Calculated properties

| crystal | space group | case | functional | remark | result | measured |
|---|---|---|---|---|---|---|
| C15 GdFe2 | Fd-3m | - | LDA | - | lattice constant a 7.006 Å | a = 7.396 Å (MgCu2 type, X-ray diffraction) |
| monoclinic H3 O4 P1 | P2_1/c | - | HSE06+D3 | - | lattice constant a 5.751 Å; lattice constant b 4.761 Å; lattice constant c 11.566 Å; cell angle β 95.42 degrees | - |
| MnSn2 | I4/mcm | - | optB88-vdW | - | lattice constant a 6.668 Å; lattice constant c 5.441 Å | a = 6.659, c = 5.447 Å (C16) |
| orthorhombic C1 Sr3 | Cmme | pressure: 1 GPa | r2SCAN | - | lattice constant a 6.718 Å; lattice constant b 21.30 Å; lattice constant c 3.856 Å; density 3.308 g/cm³; mean distance to the nearest neighbour 2.906 Å; shortest distance from Sr to its first shell of neighbours 2.600 Å | - |
| hexagonal Ga3 Ge2 Nd3 O10 S3 | P-62c | - | PBE0 | - | lattice constant a 10.069 Å; lattice constant c 7.359 Å | a = 10.016, c = 7.337 Å (hexagonal, single crystal) |
| monoclinic Al2 In3 N1 P4 | Cm | - | r2SCAN | - | lattice constant a 6.799 Å; lattice constant b 3.925 Å; lattice constant c 16.16 Å | - |
| PdCuP2O7 | C2 | F substituting for O (site 3 of 4), 1 in 21 | PBEsol | not the ground state | lattice constant a 8.044 Å; lattice constant b 8.175 Å; lattice constant c 5.400 Å; mean distance from the doped site to its nearest neighbour 1.538 Å; change in volume per atom 5.321 % | - |
| lakargiite (CaZrO3) | - | - | optB86b-vdW | - | lattice constant a 5.773 Å; lattice constant b 8.009 Å; lattice constant c 5.572 Å | a = 5.761, b = 8.021, c = 5.594 Å (on the paper's own axes) |